Computed values

| Formula | Symmetry | System | Theory | Calculated E_g [eV] | experimental value |
|---|---|---|---|---|---|
| Eu2Pb | Pnma, orthorhombic | - | HSE06 | 0.00 | - |
| wurtzite AlN | - | uniaxially strained by +3% along [1-100] | GW (G0W0 from PBEsol) | 5.69 | unstrained AlN (adamantine, P63mc): band gap = 6.2 eV (300 K) |
| Sc4Ir5In | R-3m, rhombohedral | - | PBE | 0.00 | - |
| TcP2O7 | C2/c, monoclinic | - | HSE06 | 3.59 | - |
| Cu2InScO4 | P-31m, trigonal | uniaxially strained by +3% along [0001] | PBE | 1.03 | - |
| GaBAs2 | R3m | -2.25% biaxial strain in the (0001) plane | revPBE | 0.15 | - |
| antifluorite Li2Te | - | - | PBE0 | 3.84 | - |
| fluorite-type LaH2 | - | - | r²SCAN | 0.00 | band gap = 0 eV (metallic, no gap) |